CdPb2Te3 in P-3m1, trigonal
functional: mBJ
remark: doubtful
mean electron effective mass: 0.21 m_e

In2RaPo4 in I422, tetragonal, temperature: 300
functional: r²SCAN
lattice thermal conductivity in its best direction at 300 K by the Boltzmann equation in r2SCAN: 1.20 W/(m K)
mean lattice thermal conductivity with one isotope of each element at 300 K by the Boltzmann equation in r2SCAN: 0.73 W/(m K)
share of the heat-carrying phonons' scattering that is by four-phonon collisions at 300 K by the Boltzmann equation in r2SCAN: 13 %
free path beyond which half of the heat is carried at 300 K by the Boltzmann equation in r2SCAN: 9.7 nm
lattice thermal conductivity along a at 300 K by the Boltzmann equation in r2SCAN: 0.49 W/(m K)
lattice thermal conductivity along b at 300 K by the Boltzmann equation in r2SCAN: 0.49 W/(m K)

VNbRb2Br6 in P-3m1, trigonal
functional: r²SCAN+rVV10
formation energy: -1.46 eV/atom

ReSnF8 in P4/mmm, tetragonal
functional: r²SCAN+rVV10
net magnetic moment: 0.00 μB/atom

Nb2CrAu2 in I4/mmm
functional: r²SCAN
volume: 16.4 Å³/atom

trigonal tellurium in P3121, trigonal, at 6 GPa
functional: PBE+D3(BJ)
lowest optical phonon at the zone centre (negative if imaginary): 80.62 cm⁻¹

B2AsSb in R3m, rhombohedral, +0.75% uniaxial strain along [0001]
functional: PBEsol on HSE06 bands + spin-orbit coupling
electron mobility at 300 K (mean over directions): 676.4 cm²/(V s)
electron mobility at 300 K (along the stress): 718.6 cm²/(V s)
electron mobility at 300 K (across the stress, on average): 655.4 cm²/(V s)
hole mobility at 300 K (mean over directions): 3207 cm²/(V s)
hole mobility at 300 K (along the stress): 1216 cm²/(V s)
hole mobility at 300 K (across the stress, on average): 4203 cm²/(V s)

rutile MnF2 in P42/mnm
functional: r²SCAN+U
highest vibration at Γ, without the longitudinal shift: 475 cm⁻¹
experiment: highest zone-centre phonon 476 cm⁻¹ (rutile, single crystal, 298 K, B2g, highest Raman-active mode; infrared modes not listed, Raman scattering)

Rh2CrFeO6 in R3, rhombohedral, start: r²SCAN
functional: G₀W₀@r²SCAN
band gap by G0W0 from r2SCAN: 1.58 eV
least direct gap within one spin by G0W0 from r2SCAN: 1.70 eV
splitting of the conduction edge between the spins by G0W0 from r2SCAN: 0.85 eV
splitting of the valence edge between the spins by G0W0 from r2SCAN: 0.18 eV

Ni2Co4Y13 in Immm, orthorhombic
functional: r²SCAN
density: 5.18 g/cm³
energy above competing phases: 75 meV/atom
cohesive energy: 4.36 eV/atom
states at Fermi level: 0.94 per eV per atom

tungsten disulfide in P63/mmc, hexagonal, freestanding sheet, 5 layers
functional: LDA
cleavage energy: 0.20 J/m2

potassium tetrafluorocuprate(II) in I4/mmm, tetragonal
functional: r²SCAN
density: 3.39 g/cm³
energy above competing phases: 16 meV/atom
cohesive energy: 3.85 eV/atom
states at Fermi level: 0.12 per eV per atom
experiment: density 3.29 g/cm³

antifluorite potassium selenide in Fm-3m, cubic, at 3 GPa
functional: GW (G₀W₀@PBE)
theoretical band gap: 4.12 eV

γ-MoC in P-6m2
functional: PBE
volume: 10.4 Å³/atom

CoSBr in Pmmn, orthorhombic, freestanding sheet, 2 layers
functional: rVV10
cleavage energy: 0.39 J/m2

ZnCaSi2 in Cmcm, orthorhombic
functional: r²SCAN+rVV10
formation energy: -0.36 eV/atom

BeK2CsCl5 in I4/mcm, tetragonal
functional: r²SCAN+rVV10
volume: 27.0 Å³/atom

Li2InAlS4 in I-4, start: r²SCAN
functional: G₀W₀@r²SCAN
least direct gap by G0W0 from r2SCAN: 4.80 eV
excess of the least direct gap over the band gap by G0W0 from r2SCAN: 0.00 eV

Au4P2S6 in P-1, triclinic
functional: rev-vdW-DF2
formation energy: -0.10 eV/atom

CuAl in Pmmn, orthorhombic
functional: PBE+D4
remark: doubtful: it includes the strain energy of another functional's geometry
formation energy: -0.15 eV/atom
experiment: CuAl (C2/m): formation enthalpy -9.5 kcal/mol (298 K)

ScGeBiTe4 in R3m, sheet, 1 layer
functional: r²SCAN+rVV10
cleavage energy: 0.38 J/m2

B2NP in I-42d, tetragonal
functional: GFN1-xTB (tight binding)
volume: 8.7 Å³/atom

FeMgS2O8 in Amm2, orthorhombic, 2 + 2 superlattice
functional: PBEsol+U
largest spin moment on one atom: 3.734 μB

LaAuSb2 in P4/nmm
functional: r²SCAN+rVV10
density: 9.23 g/cm³
energy above competing phases: 30 meV/atom
cohesive energy: 4.28 eV/atom
states at Fermi level: 0.24 per eV per atom

ordered MgSe0.5S0.5 in I-42d, tetragonal
functional: HSEsol
theoretical least direct gap: 3.89 eV
density: 2.75 g/cm³
energy above competing phases: 51 meV/atom

Ga5CuSe8 in P-42m, tetragonal
functional: DD-r²SCANH with spin-orbit coupling
theoretical band gap: 1.58 eV

ZrHf2O6 in Pmn21, orthorhombic
functional: r²SCAN
formation energy: -3.74 eV/atom

NbTiInO6 in P42nm, tetragonal
functional: r²SCAN
formation energy: -2.73 eV/atom

TlCaF5 in P4/mmm
functional: optB86b-vdW
density: 6.54 g/cm³
energy above competing phases: 86 meV/atom

Al3P2As in P3m1, trigonal
functional: PBEsol
transverse speed of sound in a polycrystal: 3.919 km/s
elastic Debye temperature: 468.9 K

RuO2 in P42/mnm, +1% biaxial strain in the (001) plane
functional: r²SCAN
resistivity from phonons at 300 K (in the basal plane): 36.63 μΩ cm
resistivity from phonons at 300 K (along c): 40.36 μΩ cm
electron-phonon coupling constant λ: 0.853
electrons' mean free path at 300 K: 4.940 nm
experiment: unstrained RuO2 (P42/mnm): resistivity 35 μΩ cm, resistivity 36 μΩ cm (along c, 295 K, AC four-probe)

Al4RhNi3 in Im-3m, cubic
functional: LAK
volume: 12.6 Å³/atom